compound; space group; case; experimental value; functional; result
trigonal Ba3CeAl2O8; P-3m1; -; -; r2SCAN meta-GGA; calculated smallest direct band-gap energy E_g,dir 1.74 eV
monoclinic Sr2Ga2SiO7; P2_1; -; -; GW (G0W0 from r²SCAN); "calculated smallest direct band-gap energy E_g,dir 6.52 eV; quasiparticle weight at the valence band maximum 0.78; quasiparticle renormalization factor Z at the CBM 0.85; bandgap calculated with spin–orbit coupling (SOC) 6.35 eV; calculated minimum direct band gap with spin-orbit coupling 6.52 eV"
tetragonal Ag2AuPSe4; I-4; -; -; HSE06 hybrid DFT; "calculated smallest direct band-gap energy E_g,dir 0.84 eV; bandgap calculated with spin–orbit coupling (SOC) 0.77 eV; calculated minimum direct band gap with spin-orbit coupling 0.77 eV"
chalcopyrite silver indium telluride; -; r2SCAN+rVV10 optimized structure; smallest direct gap = 1.12 eV (300 K, absorption); HISS; calculated smallest direct band-gap energy E_g,dir 1.31 eV
tetragonal KTl2InF6; I4/m; -; -; r2SCAN meta-GGA; "calculated smallest direct band-gap energy E_g,dir 4.43 eV; bandgap calculated with spin–orbit coupling (SOC) 4.24 eV"
rhombohedral CaNpP2; R-3m; -; -; HSE06 hybrid DFT; calculated smallest direct band-gap energy E_g,dir 1.13 eV
monoclinic Rb2RuBr4Cl2; C2/m; -; -; r²SCAN+rVV10; calculated smallest direct band-gap energy E_g,dir 0.48 eV
monoclinic Fe(HF2)F2; C2/c; -; -; HSE06 hybrid DFT; calculated smallest direct band-gap energy E_g,dir 5.21 eV
orthorhombic BaCr2O6; Cmcm; -; -; r²SCANh; "calculated smallest direct band-gap energy E_g,dir 3.04 eV; bandgap calculated with spin–orbit coupling (SOC) 2.98 eV; density 4.36 g/cc; energy above the convex hull of competing phases 70 meV/atom"
Sr4GeTe2; I-42d; -; -; HSE06 hybrid DFT; calculated smallest direct band-gap energy E_g,dir 1.61 eV
monoclinic PbHfGeO5; C2/c; -; -; r2SCAN meta-GGA; "calculated smallest direct band-gap energy E_g,dir 3.73 eV; bandgap calculated with spin–orbit coupling (SOC) 3.27 eV"
foordite tin niobate; -; -; -; HSE06 hybrid DFT; calculated smallest direct band-gap energy E_g,dir 2.77 eV
CsRbGeSeS2; C2/m; -; -; HSE06 hybrid DFT; "calculated smallest direct band-gap energy E_g,dir 3.19 eV; bandgap calculated with spin–orbit coupling (SOC) 3.06 eV"
Ba2Fe2O5; C2/c; -; -; r²SCAN+U; calculated smallest direct band-gap energy E_g,dir 3.30 eV
KNa2LiH4; Cmcm; -; -; HSE06 hybrid DFT; "calculated smallest direct band-gap energy E_g,dir 5.10 eV; bandgap calculated with spin–orbit coupling (SOC) 4.80 eV"
orthorhombic NaMgBSe3; Pnma; -; -; HSEsol; "calculated smallest direct band-gap energy E_g,dir 3.25 eV; bandgap calculated with spin–orbit coupling (SOC) 2.82 eV; density 3.37 g/cc; energy above the convex hull of competing phases 108 meV/atom"
rhombohedral Pb2ZrTiO6 (PZT 50/50); R3; -; -; r2SCAN meta-GGA; calculated smallest direct band-gap energy E_g,dir 3.16 eV
triclinic C11H9ClN2O4; P-1; -; -; HSE06 hybrid DFT; "calculated smallest direct band-gap energy E_g,dir 2.21 eV; bandgap calculated with spin–orbit coupling (SOC) 2.16 eV"
monoclinic CsBi5S8; C2/m; -; -; r²SCAN+rVV10; "calculated smallest direct band-gap energy E_g,dir 1.40 eV; bandgap calculated with spin–orbit coupling (SOC) 0.82 eV"
RbPaCl6; R-3m; -; -; HSE06 hybrid DFT; "calculated smallest direct band-gap energy E_g,dir 3.97 eV; bandgap calculated with spin–orbit coupling (SOC) 3.76 eV; calculated minimum direct band gap with spin-orbit coupling 3.76 eV"
chalcopyrite copper aluminum disulfide; I-42d; -; band gap = 3.5 eV (chalcopyrite); HSE06 hybrid DFT; calculated smallest direct band-gap energy E_g,dir 3.17 eV
orthorhombic zinc silicon nitride; Pna2_1; -; -; BEEF-vdW; calculated smallest direct band-gap energy E_g,dir 3.60 eV
rhombohedral FrAtCl2; R-3m; -; -; HSE06 hybrid DFT; "calculated smallest direct band-gap energy E_g,dir 3.43 eV; bandgap calculated with spin–orbit coupling (SOC) 2.64 eV; calculated minimum direct band gap with spin-orbit coupling 2.95 eV"
trigonal TlInGeF6; P3m1; -; -; HSE06 hybrid DFT; "calculated smallest direct band-gap energy E_g,dir 4.76 eV; bandgap calculated with spin–orbit coupling (SOC) 4.39 eV; calculated minimum direct band gap with spin-orbit coupling 4.49 eV"
tetragonal Mg2SnSiP4; I-4; -; -; GW (G0W0 from r²SCAN); "calculated smallest direct band-gap energy E_g,dir 2.57 eV; quasiparticle weight at the valence band maximum 0.76; quasiparticle renormalization factor Z at the CBM 0.79; bandgap calculated with spin–orbit coupling (SOC) 2.56 eV; calculated minimum direct band gap with spin-orbit coupling 2.56 eV"
rhombohedral CdI2 (cadmium iodide); R-3m; -; "CdI2 (P63mc): smallest direct gap = 3.8 eV (at an unstated temperature, by optical reflectivity, on a single crystal); CdI2 (phase not stated): band gap = 3.1 eV (bulk)"; HSE06 hybrid DFT; "calculated smallest direct band-gap energy E_g,dir 3.42 eV; bandgap calculated with spin–orbit coupling (SOC) 2.91 eV; calculated minimum direct band gap with spin-orbit coupling 3.16 eV"
monoclinic C7H2NBr2Cl; P2_1/m; -; -; HSE06 hybrid DFT; "calculated smallest direct band-gap energy E_g,dir 4.08 eV; bandgap calculated with spin–orbit coupling (SOC) 4.01 eV"
tetragonal Ag5(PO4)Te; P4/nmm; -; -; HSE06 hybrid DFT; "calculated smallest direct band-gap energy E_g,dir 1.75 eV; bandgap calculated with spin–orbit coupling (SOC) 1.37 eV; calculated minimum direct band gap with spin-orbit coupling 1.61 eV"
tetragonal TlBa2YCu2O7; P4/mmm; -; -; HSE06 hybrid DFT; "calculated smallest direct band-gap energy E_g,dir 2.63 eV; bandgap calculated with spin–orbit coupling (SOC) 2.46 eV"
trigonal Ba3SrSi2O8; P-3m1; -; -; HSE06 hybrid DFT; "calculated smallest direct band-gap energy E_g,dir 6.17 eV; bandgap calculated with spin–orbit coupling (SOC) 6.15 eV"
rhombohedral ZnGaPS; R3m; -; -; HSE06 hybrid DFT; "calculated smallest direct band-gap energy E_g,dir 2.85 eV; bandgap calculated with spin–orbit coupling (SOC) 2.74 eV"
Ba4Ga6O12S; I-43m; -; -; HSE06 hybrid DFT; "calculated smallest direct band-gap energy E_g,dir 3.51 eV; bandgap calculated with spin–orbit coupling (SOC) 3.51 eV"